First-principles data

At the QSGW level, La<sub>2</sub>SSeH<sub>2</sub> (P-3m1) (with the lattice vectors of Y<sub>2</sub>SSeH<sub>2</sub>) shows a theoretical band gap of 3.33 eV. According to DFT-PBEsol, HfIrAuSn (I-4m2) (with the lattice vectors of HfIrRhSn) has a theoretical band gap of 0.00 eV. At the DD-r2SCANH level, Na2TaBiO6 (R3) (+1.6% biaxial strain in the (10-10) plane, other dimensions held) shows a theoretical band gap of 2.89 eV. At the HISS level, a (010) surface slab of YPt<sub>2</sub>In (~9 Å thick, indexed on the ordered crystal's axes, outermost In replaced by Ga) shows a theoretical band gap of 0.00 eV. At the DFT-HSE06 level, Sc8SnSiGe2S4 (C2/m) shows a theoretical band gap of 0.00 eV. At the DFT (LDA) level, Pb<sub>7</sub>Sn<sub>3</sub> (C2/m) shows a theoretical band gap of 0.00 eV. At the DFT-r2SCAN level, Ba<sub>3</sub>Mg<sub>3</sub>Au<sub>6</sub>ZnCd<sub>2</sub> (C2) shows a theoretical band gap of 0.00 eV. According to B3PW91, tetragonal GeO<sub>2</sub> has a theoretical band gap of 4.03 eV. In experiments on it, the band gap is 4.68 eV (rutile, 10 K, optical absorption). At the r2SCAN+rVV10 level, Ti3NbMn4 (Fmmm) shows a theoretical band gap of 0.00 eV. At the DFT-HSE06 level, SrCu<sub>2</sub>O<sub>2</sub> (I4<sub>1</sub>/amd) shows a theoretical band gap of 3.21 eV. Experimentally, SrCu2O2 (I41/amd) has a band gap of 3.3 eV (tetragonal, direct). At the DFT-HSE06 level, Ba<sub>2</sub>AlSiP (P2<sub>1</sub>/m) shows a theoretical band gap of 0.68 eV. According to DFT-r2SCAN, Al<sub>3</sub>AuO<sub>6</sub> (P-1) (under an applied pressure of 6 GPa) has a theoretical band gap of 2.07 eV. According to DFT-HSE06, Tl<sub>2</sub>PO<sub>3</sub> (Pbca) has a theoretical band gap of 3.45 eV. At the DFT-HSE06 level, BiAlF<sub>6</sub> (R-3) shows a theoretical band gap of 7.07 eV. At the DFT-HSE06 level, GaSb shows a theoretical band gap of 0.86 eV. In the lab, it shows a band gap of 0.81 eV (zincblende, 4 K). At the evGW0@r2SCAN level, Ca<sub>2</sub>PbO<sub>4</sub> (I4/mmm) (with the lattice vectors of Ca<sub>2</sub>ZrO<sub>4</sub>) shows a theoretical band gap of 3.16 eV. As measured, unstrained Ca2PbO4 (orthorhombic, Pbam) has a band gap of 2.94 eV (powder). At the DFT-HSE06 level, OsOCl<sub>3</sub> (P4<sub>2</sub>/mnm) shows a theoretical band gap of 1.35 eV. At the r2SCAN+U level, Fr2V3O8 (P4bm) shows a theoretical band gap of 1.77 eV. At the r2SCAN+U level, CuMgP<sub>2</sub>O<sub>7</sub> (P-1) shows a theoretical band gap of 2.63 eV. At the HSEsol level, Y<sub>3</sub>Pd<sub>2</sub>In<sub>3</sub> (P-62m) (biaxially strained by -2.4% in the (0001) plane, cell otherwise fixed) shows a theoretical band gap of 0.00 eV. According to DFT-r2SCAN, Ni<sub>6</sub>CuAl<sub>5</sub> (Immm) has a theoretical band gap of 0.00 eV. At the DFT-r2SCAN level, Mg<sub>2</sub>Ni<sub>7</sub> (C2/m) shows a theoretical band gap of 0.00 eV. At the DFT-r2SCAN level, Ca<sub>2</sub>HfSnN<sub>4</sub> (P2/m) shows a theoretical band gap of 1.58 eV. According to DFT-HSE06, Cu<sub>2</sub>Ni<sub>3</sub>Sn<sub>2</sub> (Cm) (+3% shear deformation between [100] and [010]) has a theoretical band gap of 0.00 eV. At the r2SCAN+D3(BJ)-ATM level, AlTaO<sub>4</sub> (Cmmm) shows a theoretical band gap of 2.42 eV. At the DD-r2SCANH with spin-orbit coupling level, chalcopyrite CuGaTe<sub>2</sub> (I-42d) shows a theoretical band gap of 1.00 eV. When it is measured, the band gap is 1.23 eV (chalcopyrite). According to DFT-HSE06, CrPSeS<sub>3</sub> (C2/m) has a theoretical band gap of 2.32 eV. According to DFT-r2SCAN, a (101)-oriented Pt<sub>2</sub>Ni<sub>3</sub>Al<sub>5</sub> surface (P4/mmm) (film thickness 5.8 Å) has a theoretical band gap of 0.00 eV. At the DFT-HSE06 level, NaLiCs<sub>2</sub>S<sub>2</sub> (C2/m) shows a theoretical band gap of 2.98 eV. At the DFT-HSE06 level, Ge<sub>3</sub>As<sub>2</sub>P (C2/m) shows a theoretical band gap of 1.16 eV. At the r2SCAN+U level, KCrP<sub>2</sub>O<sub>7</sub> (P2<sub>1</sub>/c) shows a theoretical band gap of 3.70 eV. At the DFT-HSE06 level, Sc2Zr2O7 (Fd-3m) shows a theoretical band gap of 3.29 eV.